When NiGaO₃ (#2) is calculated with HSE06 (remark: without scattering by spins), the phonon thermal conductivity along a at 300 K from the BTE with HSE06 force constants is 14.51 W/(m·K), the lattice thermal conductivity κb at 300 K from HSE06 BTE calculations is 13.54 W/(m·K), the phonon thermal conductivity along c at 300 K from Boltzmann transport calculations with the HSE06 hybrid functional is 14.79 W/(m·K), the Tr(κL)/3 of the isotope-pure crystal at 300 K from the phonon Boltzmann equation with HSE06 is 13.75 W/(m·K) and the phonon thermal conductivity in the direction of highest conductivity at 300 K from HSE06 Boltzmann transport calculations is 15.73 W/(m·K).
We ran r²SCAN on Sc₅CoIr₄ (#123) and found that its total magnetic moment per atom is 0.04 Bohr magnetons per atom.
When C12H10Co2O11S2 (C2/c) is calculated with r²SCAN+rVV10, the electron DOS mass mde is 5.2 m_0, the conduction band effective density of states Nc at 300 K is 3e+20 cm^-3, the spacing of the two lowest conduction bands in the spin channel of the CBM is 0.00 eV, the exchange splitting between the conduction band minima of the two spin channels is 0.24 eV, the hole DOS mass mdh is 14 m_0 and the valence band effective density of states Nv at 300 K is 1.3e+21 cm^-3.
When Rb₂KTlBr₄ (#10) is calculated with r²SCAN+rVV10, the computed direct band gap with SOC is 3.87 eV.
We ran HSE06 with spin–orbit coupling on Sr₃AlSb₃ (#64) and found that its undoped conductivity σ along lattice vector a divided by scattering time τ at 600 K is 0.00086 ×10¹⁸ per Ω m s, its undoped conductivity σ along lattice vector a divided by scattering time τ at 900 K is 0.023 ×10¹⁸ per Ω m s, its intrinsic σ/τ along b at 600 K is 0.0011 ×10¹⁸ per Ω m s, its intrinsic σ/τ along b at 900 K is 0.031 ×10¹⁸ per Ω m s, its undoped electrical conductivity over relaxation time along the c axis at 600 K is 0.0013 ×10¹⁸ per Ω m s and its undoped electrical conductivity over relaxation time along the c axis at 900 K is 0.034 ×10¹⁸ per Ω m s.
We ran r²SCAN shifted to the HSE06 gap on Pt₂SeS (#115) and found that its computed E_onset − Eg is 0.53 eV, its direct-transition absorption onset at α = 10 × 10⁴ cm⁻¹ is 2.35 eV, its absorption coefficient at 589 nm from direct transitions is 1.2 per μm and its ideal PCE at 0.5 μm absorber thickness (direct transitions only) is 19.8 %.
We ran r²SCAN on Y₆AgGe₂S₁₄ (#1) and found that its computed bandgap is 0.30 eV.
We ran r²SCAN on AcPaPt2Ge2 (P-3m1) and found that its volume-normalized absorption cross section of a small nanosphere in water (400–700 nm) is 14 μm²/μm³ and its volume-normalized absorption cross section of a small nanosphere in water (700–1350 nm) is 4.6 μm²/μm³.
When ZnTe (P6422) (-3.6% biaxial strain in the (11-20) plane) is calculated with HSE06, the computed bandgap is 1.18 eV. Experimentally, unstrained ZnTe (F-43m) has a band gap of 2.39 eV (2 K).
When a H interstitial (Hᵢ) in Ba₂InGaO₅ (#74) is calculated with HSE06, the (-1/+1) level relative to the valence band maximum is 2.45 eV and the (-1/+1) level's depth below the conduction band minimum is 0.46 eV.
When In₃AlAs₃Sb (#25) is calculated with HSE06, the compression modulus is 58 GPa.
We ran r²SCAN on Ag₄BiF₈ (#166) and found that its Bi-site Vzz is -9.70 ×10²¹ V/m², its bismuth electric field gradient (EFG) asymmetry parameter is 0.00, its abs(CQ) for Bi is 98.9 MHz and its highest nuclear quadrupole resonance frequency of bismuth is 16.5 MHz.